[r2SCAN] Y₅TaRu₆ (space group Immm): mean Y Bader volume = 14.1 Å^3, mean Ta Bader volume = 15.1 Å^3, mean Ru Bader volume = 23.3 Å^3
[HSE06] melt-quenched amorphous Al₂O₃, yttrium replacing aluminum, site average (remark: this method failed its lab check; a learned potential made the glass; often metastable; the carrier often lies away from the defect): (0/-) level relative to the valence band maximum = 5.55 eV, (0/-) level's depth below the conduction band minimum = -0.09 eV
[r2SCAN+rVV10] tetragonal Sr₃Ti₂O₇(001) with a cubic BaO(100) overlayer: work per unit area to separate the interface into two free surfaces = 1.38 J/m^2, shortest interatomic distance across the interface = 2.58 Å, interface dipole potential = -0.372 eV
[r2SCAN] Tl2PbRuF8 (space group P2/m): splitting between the top valence band and the next same-spin band = 0.60 eV
[r2SCAN+rVV10] RuAl(110) deposited on wurtzite-type BeO(112̄0): interface spacing = 2.07 Å
[PBEsol] Hf3Au5 (space group P4/mmm), (110) surface, 9.9 Å film: electron work function = 4.49 eV
[HSE06] chalcopyrite CuGaTe₂: calculated smallest valence-to-conduction band separation at the same k-point = 1.33 eV, ρ = 5.83 g/cm3, decomposition energy ΔE_d (compound minus competing phases) = -73 meV atom⁻¹; vs expt.: band gap 1.24 eV (at about 300 K), density 5.99 g/cm³ (chalcopyrite)
[PBEsol, at the ground state's structure] NaLiCaBr₄ (space group Pnma): estimated depth of the Ce³⁺ 5d level below the conduction band edge = 1.85 eV